With DFT-LDA, we obtain for GaAlP₂ (No. 115) (remark: doubtful) a mean electron effective mass of 0.39 electron masses.

With r2SCAN meta-GGA, we obtain for trisodium orthoborate (No. 36) a density of 2.56 g/cm³ and a cohesive energy of 4.70 eV/atom.

Calculations on LaLuS₂ (No. 123) with r2SCAN+rVV10 yield a calculated band gap of 0.00 eV.

With DFT-LDA, we obtain for AuAgLi₂ (No. 225) a bulk modulus of 70 GPa.

With r2SCAN+rVV10, we obtain for jacutingaite-type HgPd₂Se₃ a volume of 20.7 Å³ per atom.

Calculations on rock-salt hafnium(IV) carbide (pressure: 4 GPa) with GGA-PBEsol (remark: without LO-TO splitting) yield a highest zone-center phonon frequency of 467 cm⁻¹.

With r2SCAN meta-GGA, we obtain for MgB2S4 (I-4) a net magnetic moment of 0.00 μB per atom.

Calculations on a sheet of Ga₂TeSe (No. 164) (layer count 2) with PET-OMAD-S+D3(BJ) (machine-learned potential) yield a cleavage energy of 0.44 J/m².

With GGA-PBE, we obtain for NaLiClI (No. 160) a formation energy of -1.54 eV per atom.

Calculations on LiCuNiF6 (R-3) (transition: Curie) with PBE force theorem yield a Curie-Weiss temperature by the force theorem of -394 K and a magnon bandwidth by the force theorem of 447 meV.

With r2SCAN+rVV10, we obtain for rubidium cyanate (No. 8) a bulk modulus of 20 GPa.

Calculations on NiSc₆Cl₁₀ (No. 2) with r2SCAN+rVV10 yield a formation energy of -2.12 eV per atom.

With r2SCAN meta-GGA, we obtain for a sheet of Sb2SeTe2 a lowest optical phonon at the zone centre (negative if imaginary) of 44.73 cm⁻¹.

Calculations on zinc-blende beryllium selenide (No. 216) (uniaxial strain ε = -1.2% along [110]) with MACE-MPA-0 (machine-learned potential) yield an energy relative to the unstrained cell of 1.016 meV/atom and a uniaxial stress, positive in tension of -1.534 GPa.

With r2SCAN meta-GGA, we obtain for InNbO₃ (No. 227) a net magnetic moment of 0.00 μB per atom.

With HSE06@PBE, we obtain for zinc-blende ZnS (under biaxial strain of +2% in the (001) plane, other dimensions fixed) a calculated band gap of 3.14 eV. When unstrained ZnS (cubic, F-43m) is measured, the band gap is 3.8 eV (single crystal).

Calculations on Ti₂B₂N (No. 194) with r2SCAN meta-GGA yield a density of 4.88 g/cm³, an energy above competing phases of 82 meV/atom, a cohesive energy of 6.67 eV/atom and a states at Fermi level of 0.60 per eV per atom.

Calculations on sphalerite zinc monoselenide (+1% (111) biaxial strain) with PET-OMat-S+D3(BJ) (machine-learned potential) (remark: without LO-TO splitting) yield a highest zone-center phonon frequency of 207 cm⁻¹. Measurements on unstrained ZnSe (zinc blende, F-43m) find a highest zone-centre phonon of 205 cm⁻¹ (powder, 300 K, Raman scattering).

With r2SCAN+rVV10, we obtain for matlockite-type strontium fluoride iodide a formation energy of -3.17 eV per atom.

With r2SCAN meta-GGA, we obtain for Al₃BN₄ (No. 6) a formation energy of -1.34 eV per atom.

Calculations on KNbCl6 (I-4) with HSE06 hybrid DFT yield a calculated least direct gap of 3.33 eV.

With r2SCAN meta-GGA, we obtain for KPt₂Si₂ (No. 139) a net magnetic moment of 0.00 μB per atom.

Calculations on MgCdCl₄ (No. 13) with GLLB-SC (remark: doubtful) yield a hole mass (harmonic mean over directions) of 2.734 m_e.

Calculations on β-molybdenum diboride (No. 166) with r2SCAN meta-GGA yield a density of 7.11 g/cm³, an energy above competing phases of -51 meV/atom and a states at Fermi level of 0.31 per eV per atom. As measured, it has a density of 7.12 g/cm³ (rhomb).

With mBJ, we obtain for In₃P₂As (No. 119) a mean electron effective mass of 0.09 electron masses.

With rev-vdW-DF2, we obtain for Sn2TaMoS4 (P-6m2) a calculated band gap of 0.00 eV.

Calculations on SrGa3Si (I4mm) (wavelength: 800, thickness: 10) with GGA-PBE yield a chroma C* of 3, a share of sunlight that a flat surface absorbs of 35 %, a transmittance of daylight through a film 10 nm thick of 14 %, a width of the hyperbolic range of photon energy of 0.00 eV and a contrast of the reflectance between polarisations at 800 nm of 13 points.

Calculations on LiMn₃O₆ (No. 10) with r2SCAN+U yield a net magnetic moment of 0.70 μB per atom.

Calculations on Rb₂CuFe(CN)₆ (No. 139) with r2SCAN meta-GGA yield a largest atomic moment of 0.73 μB and a magnetisation of 0.04 T.

Calculations on a sheet of molybdenum(IV) selenide with PBE+SOC yield an ionization potential of 5.21 eV.

Calculations on CNSeCl (No. 62) with PBE+D3 yield a volume of 22.4 Å³ per atom.

Calculations on CsScTe₂ (No. 194) with r2SCAN+rVV10 yield a volume of 35.4 Å³ per atom.